First-principles data

tetragonal Ba5 Si3(112) [P4/ncc], Ba-terminated, with Ba and Ba beneath / r²SCAN / tensile surface stress averaged over directions: 0.9 N/m
orthorhombic Ag2 La3 Ni2 Si4 [Immm] / r²SCAN / density: 6.46 g/cm³
monoclinic Co3 O14 P4 [P2_1/c] / Boltzmann equation in r2SCAN+U / share of the lattice thermal conductivity that is tunnelling between modes at 300 K by the Boltzmann equation in r2SCAN+U: 25.86 % / mean width of the phonons, as a share of their frequency, in r2SCAN+U at 300 K: 3.2 %
orthorhombic Ba4 In1 Nb1 O8 [Cmmm], positive charge carriers (holes) / HSE06+SOC / highest power factor over relaxation time (300 K): 14 ×10¹⁰ W/(m K² s) / highest power factor over relaxation time (600 K): 27 ×10¹⁰ W/(m K² s) / highest power factor over relaxation time (900 K): 33 ×10¹⁰ W/(m K² s)
CuAu-I ordered InGaAs2 / HSE06+SOC / undoped carriers of each sign (300 K): 9e+12 per cm³ / undoped carriers of each sign (600 K): 1.2e+16 per cm³ / undoped carriers of each sign (900 K): 1.9e+17 per cm³
cubic ZrRu(100) on top of ferroelectric orthorhombic HfO2(100) / r2SCAN+rVV10 with HSE06 band edges (remark: this method failed a lab check: a barrier's change between two metals on one substrate) / electron barrier: 1.24 eV / hole barrier: 4.80 eV
RuO(SO4) [C2/c] / r²SCAN / computed least direct gap: 0.88 eV
powellite (CaMoO4), (110) biaxial strain, ε = +1% / vdW-DF-C09 / volume: 13 Å³ per atom; vs expt.: unstrained CaMoO4 (I41/a): volume = 12.99 Å³/atom (298 K, diffraction)
trigonal Al1 As4 In3 [P3m1], (0001) biaxial strain, ε = +0.75% / HSE / lattice constant a: 4.265 Å / lattice constant c: 13.88 Å / density: 5.097 g/cm³ / mean distance to the nearest neighbour: 2.580 Å / shortest distance from As to its first shell of neighbours: 2.468 Å / longest distance from As to its first shell of neighbours: 2.658 Å
triclinic Ge1 Se3 Ti1 [P-1] / r2SCAN+rVV10 / elastic constant (C45): -0.5 GPa / elastic constant (C46): -5.3 GPa / elastic constant (C56): 0.6 GPa
hexagonal Ga3 Ge2 Mg3 Pt1 [P-62m] / PET-OMAD-S (machine-learned potential) / shear modulus (Hill average): 30.37 GPa / Young's modulus (Hill average): 80.70 GPa / elastic constant C11: 115.7 GPa / elastic constant C12: 60.95 GPa / elastic constant C13: 57.47 GPa / elastic constant C33: 122.6 GPa
monoclinic Cu2 Hg1 S3 Sn1 Te1 [Cm] / r²SCAN / mean Bader charge (Cu): 0.48 e / mean Bader charge (Hg): 0.44 e / mean Bader charge (Sn): 1.30 e / mean Bader charge (Te): -0.30 e / mean Bader charge (S): -0.80 e